Task: estimate the evGW0@PBEsol result for triclinic Ge3O2Se4 (P1) (+1.2% biaxial strain in the (010) plane).
Answer: computed smallest direct gap 2.715 eV

Q: What does r2SCAN give for tetragonal AsClNbO5Rb (P4/nmm) (remark: without LO-TO splitting)?
A: The highest zone-center phonon is 988 cm-1.

Q: What does r²SCAN+rVV10 give for RbMgAcCl6 (P-31c)?
A: The nearest neighbours (Mg–Cl) is 2.52 Å, the nearest neighbours (Ac–Cl) is 2.89 Å and the nearest neighbours (Rb–Cl) is 3.23 Å.

Q: What does r2SCAN give for tetragonal BInIr2Rh (P4/mmm)?
A: The mean interband ε2 from 800 to 2500 nm is 19.

Task: estimate the r2SCAN result for monoclinic CuF8Zn2 (C2/m).
Answer: elastic constant (C46) 4.5 GPa

Q: What does HSE06 give for monoclinic Rb2S3Si (C2/m)?
A: The computed band gap is 3.93 eV.

Q: What does r²SCAN+rVV10 give for BaTa3Se6 (P63/mcm)?
A: The colour CIELAB (L*) is 64, the colour CIELAB (a*) is -2, the colour CIELAB (b*) is 2 and the colour CIELAB (C*) is 3.

Q: What does r2SCAN give for Ca3MgTe4 (Cmmm)?
A: The volume is 31.0 Å³/atom.

Q: What does r²SCAN+rVV10 with HSE06 band edges give for Fm-3m LuS(100) on Fm-3m MnS(100) (remark: this method failed a lab check: a barrier's change between two metals on one substrate)?
A: The electron barrier is 0.63 eV and the hole barrier is 2.19 eV.

Task: estimate the r2SCAN result for N on O's site next to Sr on La's site in hexagonal La2O3 (P-3m1).
Answer: lowest energy found relative to the nearest pair (charge -2, 4.79 Å apart) -0.12 eV and lowest energy found relative to the nearest pair (charge -2, 5.15 Å apart) -0.13 eV

Q: What does r²SCAN+rVV10 give for rhombohedral As2Br2MgSn3 (R-3m)?
A: The volume is 26.5 Å³/atom.

Task: estimate the SevenNet-l3i5 (machine-learned potential) result for hexagonal BNi4Y (P6/mmm).
Answer: volume 12.4 Å³/atom

Task: estimate the r²SCAN+U result for Ca2FeAl2Si3O13 (P21/m).
Answer: field gradient Vzz (Fe) -11.1 ×10²¹ V/m² and field gradient's asymmetry (Fe) 0.36

Q: What does r²SCAN + SOC give for monoclinic AsCs2Te3 (P2_1/c)?
A: The valence spin splitting is 0.00 meV, the valence spin splitting coefficient α is 0.00 eV Å, the conduction spin splitting is 0.00 meV and the conduction spin splitting coefficient α is 0.00 eV Å.

Q: What does r²SCAN+U give for tetragonal CoCrMg30O32 (P4/mmm)?
A: The mean Bader charge (Mg) is 1.74 e, the mean Bader charge (Co) is 0.69 e, the mean Bader charge (Cr) is 1.82 e and the mean Bader charge (O) is -1.71 e.

Task: estimate the r²SCAN+rVV10 result for defect chalcopyrite cadmium gallium selenide (I-4) (at 300 K).
Answer: lattice thermal conductivity (a) 4.5 W/(m K), lattice thermal conductivity (b) 4.5 W/(m K) and lattice thermal conductivity (c) 5.3 W/(m K)

Q: What does PET-OMAD-S (machine-learned potential) give for a neutral magnesium monovacancy (next to 1 Au, 5 La, 4 Mg and 2 Ni) in orthorhombic AuLa2Mg4Ni (Amm2) (32-atom cell, from the pure elements)?
A: The formation energy is 1.00 eV.

Q: What does r²SCAN with HSE06 band edges give for Lu3Si5 on top of Si(100), with interfacial Pt (remark: this method failed its lab check)?
A: The electron barrier is 0.05 eV and the hole barrier is 1.07 eV.

Q: What does HSE06 + SOC give for p-type conduction in monoclinic MgSe3Zn2 (Cc)?
A: The Seebeck coefficient at 300 K (doping 1e+18 per cm³) is 526 μV/K, the Seebeck coefficient at 300 K (doping 1e+19 per cm³) is 330 μV/K, the Seebeck coefficient at 300 K (doping 1e+20 per cm³) is 151 μV/K and the Seebeck coefficient at 300 K (doping 1e+21 per cm³) is 51 μV/K.

Task: estimate the r2SCAN result for orthorhombic CaCuS2TeY (Cmcm).
Answer: electron mass (along a) 0.37 m_e, electron mass (along c) 1.1 m_e and electron mass (along b) 2.8 m_e

Q: What does r2SCAN give for Sr5Al2Sn7 (C2/m)?
A: The plasma frequency is 1.42 eV, the rms Fermi velocity is 2.73 ×10⁵ m/s, the resistivity times mean free path is 71.6 ×10⁻¹⁶ Ω m², the lowest plasma frequency is 1.23 eV, the highest plasma frequency is 1.67 eV and the resistivity times mean free path along best axis is 55.2 ×10⁻¹⁶ Ω m².

Q: What does r2SCAN give for LaCrO4F (C2/m)?
A: The volume is 17.2 Å³/atom.

Task: estimate the HSE06 result for rhombohedral La2MoO6 (R-3).
Answer: computed least direct gap 4.06 eV and computed band gap with spin-orbit coupling 3.86 eV
When La2MoO6 (I-42m) is measured, the band gap is 3.65 eV (powder, absorption edge from reflection spectrum).

Q: What does SOGGA11 give for a substitutional indium impurity at the gallium site in cubic GaRh7 (Fm-3m) (1 in 4)?
A: The substitution energy is 0.71 eV.